Computed values

| crystal | symmetry | system | method | remark | result | lab value |
|---|---|---|---|---|---|---|
| PRu2Tb | No. 62 | - | r²SCAN | 4f moments left out | net magnetization 0.00 μB per atom | - |
| amorphous WO3 | - | P on O's site | HSE | this method missed its lab check; a learned potential made the glass | trap level σ over sites (vertical transition -1 → 0, energies from E_v) 0.31 eV | - |
| Li3PmS6Y2 | No. 12 | - | r²SCAN | - | average Bader charge of Li 0.91 e; average Bader charge of Pm 1.94 e; average Bader charge of Y 2.02 e; average Bader charge of S -1.45 e | - |
| C5H6AgN3O2 | No. 43 | - | r²SCAN+rVV10 shifted to the HSE06 gap | - | static index of refraction (electronic only) 1.78; ε_∞ 3.18; refractive index n (λ = 589 nm) 1.85; long-wavelength birefringence 0.272; birefringence Δn at 589 nm 0.295; Abbe number (ν_d) 15 | - |
| LaPdAl3 | I4mm | - | r²SCAN | - | reflectivity at 450 nm 53 %; reflectivity at 550 nm 54 %; reflectivity at 633 nm 60 %; reflectivity at 650 nm 60 % | - |
| Rb3K2AuP2 | R-3m | - | r²SCAN+rVV10 | - | E_form -0.48 eV per atom | - |
| Ga5Ir2 | No. 15 | -1% uniaxial strain along [010] | HSE | - | cell volume per atom 16.1 Å³/atom | - |
| Cr2O12Se4Zn | No. 7 | - | r²SCAN+U | - | N_v at room temperature 2.7e+20 cm^-3; energy separation to the next valence band of the same spin 0.00 eV; splitting between the highest spin-up and highest spin-down valence states 0.73 eV | - |
| InSiTe3 | P-31m | - | sX-LDA | - | calculated band gap E_g 0.71 eV | - |
| CuH2O12Se4Sr2 | No. 2 | - | r²SCAN | - | hole effective mass at 11° from the normal to the bc plane 41 m_0 | - |
| HgO6TeZr | No. 163 | - | r²SCAN | - | electric field gradient V_zz at Zr 10.2 ×10²¹ V/m²; (V_xx − V_yy)/V_zz at the Zr site 0.00; magnitude of the Zr quadrupole coupling constant 43.3 MHz; Zr NQR frequency ν_NQR (highest line) 13.0 MHz; electric field gradient V_zz at Te 2.37 ×10²¹ V/m²; (V_xx − V_yy)/V_zz at the Te site 0.00 | - |
| Zr4InAlN2 | P-6m2 | - | r²SCAN | - | single-crystal elastic constant C11 272 GPa; single-crystal elastic constant C12 77.8 GPa; single-crystal elastic constant C13 93.4 GPa; single-crystal elastic constant C33 247 GPa; single-crystal elastic constant C44 102 GPa | - |
| AuCuTi4 | No. 123 | - | r²SCAN | - | real relative permittivity (n² − k²) at 633 nm -1.4; imaginary part of the dielectric function at 633 nm 29 | - |
| NaLuTe2 | R-3m | - | GGA-PBEsol | - | cell volume per atom 29.7 Å³/atom | - |
| Mg2N3Nb | No. 15 | at 600 K | r²SCAN | - | lattice contribution to the thermal conductivity along a within one grain of size 100 nm 7.6 W/m·K; intragranular κ_lat along the b axis (grain size 100 nm) 4.2 W/m·K; lattice contribution to the thermal conductivity along c within one grain of size 100 nm 8.3 W/m·K | - |
| MoCrMn4 | F-43m | - | r²SCAN | - | single-crystal elastic constant C11 187 GPa; single-crystal elastic constant C12 40.6 GPa; single-crystal elastic constant C44 84.1 GPa | - |
| cotunnite-type lead(II) bromide(1 0 0) surface | - | top layer Br, then Pb and Br | r²SCAN+rVV10 | - | calculated energy gap at the surface 3.28 eV | - |
| Ba3MgO9Pa2 | No. 164 | - | r²SCAN | - | Pa–O nearest-neighbor distance 2.12 angstrom; Mg–O nearest-neighbor distance 2.13 angstrom; Ba–O nearest-neighbor distance 2.94 angstrom | - |
| CrMo3 | No. 65 | - | r²SCAN | - | cell volume per atom 15.0 Å³/atom | - |
| InSbSe4 | P2/m | - | r²SCAN+SOC | The undoped crystal's own electrons and holes change the coefficient by 10 μV/K or more up to 10²⁰ per cm³ at 300 K, up to 10²¹ at 600 K and up to 10²¹ at 900 K, and the second set's often at heavier doping and lower temperature too. Those values, of which some even have their sign reversed, hang on the overlap, and on giving electrons and holes the same relaxation time. r2SCAN can close a real gap. HSE06 gives these bands a gap of 0.11 eV | intrinsic Seebeck coefficient at room temperature with DOS scattering -39 μV K⁻¹; intrinsic Seebeck coefficient at 600 K with DOS scattering -77 μV K⁻¹; intrinsic Seebeck coefficient at 900 K with DOS scattering -76 μV K⁻¹ | - |
| Mg3Rh2Y3Zn | No. 189 | - | PET-OMAD-S (machine-learned potential) | without LO-TO splitting | ω_max(Γ) 276 cm^-1 | - |
| FOP | No. 4 | - | r²SCAN and r²SCAN+rVV10 | signs depend on the cell's orientation | electronic contribution to the electro-optic coefficient r32 -1.73 pm/V; electronic contribution to the electro-optic coefficient r43 -1.58 pm/V; electronic contribution to the electro-optic coefficient r22 -0.51 pm/V; electronic contribution to the electro-optic coefficient r52 0.59 pm/V; electronic contribution to the electro-optic coefficient r63 0.54 pm/V; electronic contribution to the electro-optic coefficient r41 0.46 pm/V | - |
| CoF5Li2 | No. 15 | - | HSE | - | calculated band gap E_g 4.21 eV | - |
| zirconium pentatelluride (ZrTe5) | No. 63 | conduction-band electrons | r²SCAN+SOC | The undoped crystal's own electrons and holes change the coefficient by 10 μV/K or more up to 10¹⁹ per cm³ at 300 K, up to 10²⁰ at 600 K and up to 10²⁰ at 900 K, and the second set's often at heavier doping and lower temperature too. Those values hang on the gap, and on giving electrons and holes the same relaxation time. r2SCAN usually makes a gap too narrow. HSE06 gives these bands a gap of 0.07 eV | Seebeck coefficient at 600 K and a carrier concentration of 1e+18 cm⁻³ -57 μV K⁻¹; Seebeck coefficient at 600 K and a carrier concentration of 1e+19 cm⁻³ -95 μV K⁻¹; Seebeck coefficient at 600 K and a carrier concentration of 1e+20 cm⁻³ -213 μV K⁻¹; Seebeck coefficient at 600 K and a carrier concentration of 1e+21 cm⁻³ -95 μV K⁻¹ | - |
| As3Sn4 | No. 166 | - | r²SCAN+D3 | - | cell parameter a 4.086 angstrom; c lattice constant 36.047 angstrom | a = 4.087, c = 36.045 Å (X-ray diffraction) |
| CuHg2InS4 | No. 31 | Vac_Cu | r²SCAN with HSE06 band edges | - | (0/-) acceptor level above the valence band 0.03 eV; (0/-) acceptor level below the conduction band 0.69 eV | - |
| Ba3CCl4O3 | No. 62 | - | HSE | - | ε_∞ 2.92; refractive index 1.71; birefringence δ 0.044; sub-gap reflectivity R 0.069; electronic polarizability 23.4 Å³ per formula unit | - |
| C6H6N4O2 | No. 2 | - | r²SCAN+rVV10 | - | modulus of rigidity (G) 12.5 GPa; Young's modulus 31.3 GPa; Poisson's ratio 0.26; density 1.73 g/cm3; bulk modulus (K) 18.9 GPa; universal anisotropy index (5G_V/G_R + K_V/K_R − 6) 3.9 | - |
| Ba2BiMgSb | No. 36 | - | r²SCAN and r²SCAN+rVV10 | - | refractive index for polarisation parallel to the a-axis 3.116; refractive index for polarisation parallel to the b-axis 3.013; refractive index for light polarized along the c axis 3.051 | - |
| Te4Zr5 | No. 87 | - | r²SCAN | - | electronic density of states N(E_F) with SO coupling 0.62 per eV per atom | - |
| Pnma BaCl2(101) on Pnma PbCl2(101), fit 3 | - | - | r²SCAN+rVV10 with HSE06 band edges | - | band offset VBM(BaCl2) − VBM(PbCl2) -0.248 eV; band offset CBM(BaCl2) − CBM(PbCl2) 1.74 eV | - |
| N5ScZr4 | No. 87 | - | r²SCAN | - | Drude plasma frequency 7.05 eV; rms band velocity at the Fermi level 8.84 ×10⁵ m/s; bulk resistivity × electron mean free path 9.20 ×10⁻¹⁶ Ω m²; smallest intraband plasma frequency 6.69 eV; maximum plasma frequency 7.72 eV; product of resistivity and electron mean free path along the most favourable axis 7.89 ×10⁻¹⁶ Ω m² | - |